DFT results

At the r2SCAN+rVV10 with HSE06 band edges level, Se vacancy in AgCuCdSnSe4 in I-4 (in the growth that favours it most) (remark: further charges may be stable) shows a formation energy with the Fermi level at midgap of 1.68 eV. According to MACE-MPA-0 (machine-learned potential), the Fe-Au-Ag compound Fe2Au6Ag in C2/m, #12 has a G_VRH of 29.71 GPa, an aggregate Young's modulus Y (VRH) of 82.59 GPa, a ν (Hill average) of 0.390, a longitudinal sound velocity v_l (polycrystalline) of 3.275 km s⁻¹, a shear sound speed (polycrystalline) of 1.391 km s⁻¹ and a Debye temperature Θ_D from the average sound velocity of 182.7 K. At the r²SCAN level, SnSrTeO6 in P312, #149 (temperature: 300 K) shows a median mean free path of heat carriers of 36 nm, a κ-weighted median phonon speed of 2.7 km s⁻¹ and a κ-weighted median phonon relaxation time of 14 ps. At the r2SCAN+rVV10 level, lanthanum yttrium indium nitride (La2YInN) in P4/mmm, #123 shows a main component V_zz of the EFG tensor at In of -4.14 ×10²¹ V/m², a (V_xx − V_yy)/V_zz at the In site of 0.00, an In NQCC (absolute value) of 77.3 MHz, a max. NQR freq. (In) of 12.9 MHz, a main component V_zz of the EFG tensor at N of 1.09 ×10²¹ V/m² and a (V_xx − V_yy)/V_zz at the N site of 0.00. According to r2SCAN+rVV10, the Ca2ZnN2(001) (I4/mmm)/AlAs(100) (F-43m) interface has a work of separation of 1.51 J/m², a minimum interfacial distance of 1.83 angstrom and an interface dipole of -3.30 eV. According to r²SCAN, bismuth tungsten oxide (Bi14WO24) in I4/m, #87 has a magnetic moment on the tungsten atom of 0.24 μ_B. At the r²SCAN level, the Ti-Cu compound Ti3Cu2 in I4/mmm, #139 shows an average QTAIM charge of Ti of 0.50 e and an average QTAIM charge of Cu of -0.76 e. According to r2SCAN and r2SCAN+rVV10, PdSeO3 (palladium(II) selenite) in P21/m, #11 has a highest LO frequency of the IR-active modes of 806 cm-1. According to r2SCAN+rVV10, Pr7C3I10 in P-1, #2 has a Fermi-level DOS projected onto Pr 5d orbitals (per eV per Pr atom) of 0.52, a Fermi-level DOS projected onto C 2p orbitals (per eV per C atom) of 0.008 and a Fermi-level DOS projected onto I 5p orbitals (per eV per I atom) of 0.036. According to r2SCAN+rVV10, the (100) surface of β-PbO in Pbcm has a surface EA (semi-local DFT) of 2.55 eV and an E_vac − E_VBM (semilocal DFT) of 4.98 eV. At the r2SCAN+U level, Ca2NiVO6 in P21/m shows a G of 71.9 GPa, a Young's modulus of 189 GPa, a Poisson's ratio ν of 0.31, a density of 4.49 g/cm^3, an inverse volume compressibility of 168 GPa and a Ranganathan–Ostoja-Starzewski anisotropy index of 0.83. According to HSE06, C49-TiSi2(021)/Si(110) interface with Zr substituted for Ti (1.19×10¹⁴/cm²) (remark: the contact is strongly strained; an idealized interface; the same calculation in r2SCAN failed its lab check) has a dopant energy at the interface minus that in bulk C49-TiSi2 of -0.63 eV. At the MS2 level, Cu2Sb (dicopper antimonide) in P4/nmm, #129 shows a volume of 15.8 Å³/atom. Experimentally, it has a volume of 16.28 Å³/atom (diffraction). At the r²SCAN level, barium gold germanide (Ba8AuGe2) in C2/m, #12 shows an energy above the ground-state hull of 66 meV per atom, a cohesive energy (E_coh) of 2.94 eV per atom, a density of 5.10 g/cm^3 and a heat of formation with spin-orbit effects included of -0.441 eV per atom. According to r2SCAN+rVV10, BaCdSbH in P4/nmm has a hole eff. mass (ab plane) of 0.68 m₀ and a hole effective mass along the c axis of 0.16 m₀. According to r²SCAN, tantalum manganese silicide (Ta4MnSi) in P4/mcc, #124 has a product of resistivity and electron mean free path along the least favourable axis of 24.8 ×10⁻¹⁶ Ω m².